trigonal LaBiO2S (No. 156) by r2SCAN meta-GGA => frequency of the most intense Raman mode 71 1/cm, area percentage of the strongest Raman peak 47, scattering efficiency per unit path length and solid angle of the strongest Raman peak 1200 ×10⁻⁹ per cm per sr, summed Raman efficiency ΣS_i (all peaks) 2500 ×10⁻⁹ per cm per sr, Tr(ε∞)/3 6.59
orthorhombic Ba(OH)2·H2O (No. 26) by r²SCAN+rVV10 and r²SCAN => frequency of the most intense Raman mode 3719 1/cm, area percentage of the strongest Raman peak 17, scattering efficiency per unit path length and solid angle of the strongest Raman peak 38 ×10⁻⁹ per cm per sr, summed Raman efficiency ΣS_i (all peaks) 220 ×10⁻⁹ per cm per sr, Tr(ε∞)/3 2.73
Sr2V2O7 (C2/m) by r2SCAN meta-GGA => frequency of the most intense Raman mode 911 1/cm, area percentage of the strongest Raman peak 37, scattering efficiency per unit path length and solid angle of the strongest Raman peak 260 ×10⁻⁹ per cm per sr, summed Raman efficiency ΣS_i (all peaks) 710 ×10⁻⁹ per cm per sr, Tr(ε∞)/3 3.28
α-bismuth triborate (No. 5) by r2SCAN meta-GGA => frequency of the most intense Raman mode 165 1/cm, area percentage of the strongest Raman peak 17, scattering efficiency per unit path length and solid angle of the strongest Raman peak 80 ×10⁻⁹ per cm per sr, summed Raman efficiency ΣS_i (all peaks) 470 ×10⁻⁹ per cm per sr, Tr(ε∞)/3 3.31; vs experiment: electronic permittivity 2.9 (monoclinic, single crystal, along b, 300 K, polarized IR reflectivity)
orthorhombic BiMg2VO6 (No. 63) by r2SCAN meta-GGA => frequency of the most intense Raman mode 145 1/cm, area percentage of the strongest Raman peak 20, scattering efficiency per unit path length and solid angle of the strongest Raman peak 180 ×10⁻⁹ per cm per sr, summed Raman efficiency ΣS_i (all peaks) 900 ×10⁻⁹ per cm per sr, Tr(ε∞)/3 3.73
CuBS2 (P21) by r2SCAN meta-GGA => frequency of the most intense Raman mode 894 1/cm, area percentage of the strongest Raman peak 37, scattering efficiency per unit path length and solid angle of the strongest Raman peak 5400 ×10⁻⁹ per cm per sr, summed Raman efficiency ΣS_i (all peaks) 15000 ×10⁻⁹ per cm per sr, Tr(ε∞)/3 8.20
orthorhombic indium niobate (No. 30) by r2SCAN meta-GGA => frequency of the most intense Raman mode 411 1/cm, area percentage of the strongest Raman peak 23, scattering efficiency per unit path length and solid angle of the strongest Raman peak 300 ×10⁻⁹ per cm per sr, summed Raman efficiency ΣS_i (all peaks) 1300 ×10⁻⁹ per cm per sr, Tr(ε∞)/3 4.82
cubic CaMgNiH4 (No. 198) by r2SCAN meta-GGA => frequency of the most intense Raman mode 51 1/cm, area percentage of the strongest Raman peak 36, scattering efficiency per unit path length and solid angle of the strongest Raman peak 4000 ×10⁻⁹ per cm per sr, summed Raman efficiency ΣS_i (all peaks) 11000 ×10⁻⁹ per cm per sr, Tr(ε∞)/3 6.48
monoclinic ThB4O8 (No. 15) by r2SCAN meta-GGA => frequency of the most intense Raman mode 82 1/cm, area percentage of the strongest Raman peak 21, scattering efficiency per unit path length and solid angle of the strongest Raman peak 38 ×10⁻⁹ per cm per sr, summed Raman efficiency ΣS_i (all peaks) 180 ×10⁻⁹ per cm per sr, Tr(ε∞)/3 3.58
cubic Zn4Be3Si3O12S (No. 218) by r2SCAN meta-GGA => frequency of the most intense Raman mode 887 1/cm, area percentage of the strongest Raman peak 40, scattering efficiency per unit path length and solid angle of the strongest Raman peak 21 ×10⁻⁹ per cm per sr, summed Raman efficiency ΣS_i (all peaks) 54 ×10⁻⁹ per cm per sr, Tr(ε∞)/3 3.07
orthorhombic C5H9N2O8Y (No. 20) by r²SCAN+rVV10 and r²SCAN => frequency of the most intense Raman mode 79 1/cm, area percentage of the strongest Raman peak 8, scattering efficiency per unit path length and solid angle of the strongest Raman peak 47 ×10⁻⁹ per cm per sr, summed Raman efficiency ΣS_i (all peaks) 590 ×10⁻⁹ per cm per sr, Tr(ε∞)/3 2.48
Li2GeF6 (P321) by r2SCAN meta-GGA => frequency of the most intense Raman mode 619 1/cm, area percentage of the strongest Raman peak 66, scattering efficiency per unit path length and solid angle of the strongest Raman peak 37 ×10⁻⁹ per cm per sr, summed Raman efficiency ΣS_i (all peaks) 57 ×10⁻⁹ per cm per sr, Tr(ε∞)/3 2.04
TeS2 (C2) by r²SCAN+rVV10 and r²SCAN => frequency of the most intense Raman mode 164 1/cm, area percentage of the strongest Raman peak 42, scattering efficiency per unit path length and solid angle of the strongest Raman peak 21000 ×10⁻⁹ per cm per sr, summed Raman efficiency ΣS_i (all peaks) 51000 ×10⁻⁹ per cm per sr, Tr(ε∞)/3 8.96
Heusler Ni2TiGa (No. 225) by r2SCAN meta-GGA => frequency of the most intense Raman mode 106 1/cm
Rb2CuTaSe4 (Fddd) by r²SCAN+rVV10 and r²SCAN => frequency of the most intense Raman mode 261 1/cm, area percentage of the strongest Raman peak 41, scattering efficiency per unit path length and solid angle of the strongest Raman peak 940 ×10⁻⁹ per cm per sr, summed Raman efficiency ΣS_i (all peaks) 2300 ×10⁻⁹ per cm per sr, Tr(ε∞)/3 4.50
rhombohedral YWN3 (No. 161) by r2SCAN meta-GGA => frequency of the most intense Raman mode 343 1/cm, area percentage of the strongest Raman peak 19, scattering efficiency per unit path length and solid angle of the strongest Raman peak 7700 ×10⁻⁹ per cm per sr, summed Raman efficiency ΣS_i (all peaks) 39000 ×10⁻⁹ per cm per sr, Tr(ε∞)/3 10.84
rhombohedral ScInO3 (No. 148) by r2SCAN meta-GGA => frequency of the most intense Raman mode 408 1/cm, area percentage of the strongest Raman peak 33, scattering efficiency per unit path length and solid angle of the strongest Raman peak 130 ×10⁻⁹ per cm per sr, summed Raman efficiency ΣS_i (all peaks) 400 ×10⁻⁹ per cm per sr, Tr(ε∞)/3 4.32
trigonal YBiO2S (No. 156) by r2SCAN meta-GGA => frequency of the most intense Raman mode 94 1/cm, area percentage of the strongest Raman peak 35, scattering efficiency per unit path length and solid angle of the strongest Raman peak 720 ×10⁻⁹ per cm per sr, summed Raman efficiency ΣS_i (all peaks) 2100 ×10⁻⁹ per cm per sr, Tr(ε∞)/3 6.56
hexagonal chromium dinitride (No. 187) by r2SCAN meta-GGA => frequency of the most intense Raman mode 1157 1/cm, area percentage of the strongest Raman peak 93, scattering efficiency per unit path length and solid angle of the strongest Raman peak 94000 ×10⁻⁹ per cm per sr, summed Raman efficiency ΣS_i (all peaks) 100000 ×10⁻⁹ per cm per sr, Tr(ε∞)/3 20.69
monoclinic thallium zinc phosphate (No. 4) by r2SCAN meta-GGA => frequency of the most intense Raman mode 972 1/cm, area percentage of the strongest Raman peak 13, scattering efficiency per unit path length and solid angle of the strongest Raman peak 33 ×10⁻⁹ per cm per sr, summed Raman efficiency ΣS_i (all peaks) 260 ×10⁻⁹ per cm per sr, Tr(ε∞)/3 3.28
tetragonal CuMg2InS4 (No. 121) by r2SCAN meta-GGA => frequency of the most intense Raman mode 275 1/cm, area percentage of the strongest Raman peak 40, scattering efficiency per unit path length and solid angle of the strongest Raman peak 2900 ×10⁻⁹ per cm per sr, summed Raman efficiency ΣS_i (all peaks) 7200 ×10⁻⁹ per cm per sr, Tr(ε∞)/3 5.42
monoclinic silicon pyrophosphate by r2SCAN meta-GGA => frequency of the most intense Raman mode 396 1/cm, area percentage of the strongest Raman peak 14, scattering efficiency per unit path length and solid angle of the strongest Raman peak 19 ×10⁻⁹ per cm per sr, summed Raman efficiency ΣS_i (all peaks) 140 ×10⁻⁹ per cm per sr, Tr(ε∞)/3 2.61
orthorhombic Cu2MoO4 (No. 70) by r2SCAN meta-GGA => frequency of the most intense Raman mode 925 1/cm, area percentage of the strongest Raman peak 63, scattering efficiency per unit path length and solid angle of the strongest Raman peak 7400 ×10⁻⁹ per cm per sr, summed Raman efficiency ΣS_i (all peaks) 12000 ×10⁻⁹ per cm per sr, Tr(ε∞)/3 5.67
monoclinic AlTa(PO4)2(SO4) (No. 9) by r2SCAN meta-GGA => frequency of the most intense Raman mode 1279 1/cm, area percentage of the strongest Raman peak 21, scattering efficiency per unit path length and solid angle of the strongest Raman peak 73 ×10⁻⁹ per cm per sr, summed Raman efficiency ΣS_i (all peaks) 350 ×10⁻⁹ per cm per sr, Tr(ε∞)/3 2.82
monoclinic Sb2OSeS (No. 12) by r²SCAN+rVV10 and r²SCAN => frequency of the most intense Raman mode 326 1/cm, area percentage of the strongest Raman peak 26, scattering efficiency per unit path length and solid angle of the strongest Raman peak 6300 ×10⁻⁹ per cm per sr, summed Raman efficiency ΣS_i (all peaks) 24000 ×10⁻⁹ per cm per sr, Tr(ε∞)/3 9.25
tetragonal BaCaTi2N4 (No. 99) by r2SCAN meta-GGA => frequency of the most intense Raman mode 816 1/cm, area percentage of the strongest Raman peak 21, scattering efficiency per unit path length and solid angle of the strongest Raman peak 1200 ×10⁻⁹ per cm per sr, summed Raman efficiency ΣS_i (all peaks) 5900 ×10⁻⁹ per cm per sr, Tr(ε∞)/3 7.64
monoclinic Ca2Ge3O8 (No. 12) by r2SCAN meta-GGA => frequency of the most intense Raman mode 709 1/cm, area percentage of the strongest Raman peak 52, scattering efficiency per unit path length and solid angle of the strongest Raman peak 91 ×10⁻⁹ per cm per sr, summed Raman efficiency ΣS_i (all peaks) 170 ×10⁻⁹ per cm per sr, Tr(ε∞)/3 3.40
ZnTa2O6 (Pbcn) by r2SCAN meta-GGA => frequency of the most intense Raman mode 714 1/cm, area percentage of the strongest Raman peak 10, scattering efficiency per unit path length and solid angle of the strongest Raman peak 130 ×10⁻⁹ per cm per sr, summed Raman efficiency ΣS_i (all peaks) 1300 ×10⁻⁹ per cm per sr, Tr(ε∞)/3 5.04
triclinic Nb2MoO8 (No. 1) by r2SCAN meta-GGA => frequency of the most intense Raman mode 718 1/cm, area percentage of the strongest Raman peak 35, scattering efficiency per unit path length and solid angle of the strongest Raman peak 2100 ×10⁻⁹ per cm per sr, summed Raman efficiency ΣS_i (all peaks) 6000 ×10⁻⁹ per cm per sr, Tr(ε∞)/3 4.87
tetragonal yttrium molybdate (No. 113) by r2SCAN meta-GGA => frequency of the most intense Raman mode 979 1/cm, area percentage of the strongest Raman peak 20, scattering efficiency per unit path length and solid angle of the strongest Raman peak 160 ×10⁻⁹ per cm per sr, summed Raman efficiency ΣS_i (all peaks) 780 ×10⁻⁹ per cm per sr, Tr(ε∞)/3 3.22
trigonal BaNbVO6 (No. 143) by r2SCAN meta-GGA => frequency of the most intense Raman mode 752 1/cm, area percentage of the strongest Raman peak 35, scattering efficiency per unit path length and solid angle of the strongest Raman peak 850 ×10⁻⁹ per cm per sr, summed Raman efficiency ΣS_i (all peaks) 2400 ×10⁻⁹ per cm per sr, Tr(ε∞)/3 4.26
monoclinic In2S5 (No. 9) by r²SCAN+rVV10 and r²SCAN => frequency of the most intense Raman mode 236 1/cm, area percentage of the strongest Raman peak 11, scattering efficiency per unit path length and solid angle of the strongest Raman peak 1000 ×10⁻⁹ per cm per sr, summed Raman efficiency ΣS_i (all peaks) 9800 ×10⁻⁹ per cm per sr, Tr(ε∞)/3 6.56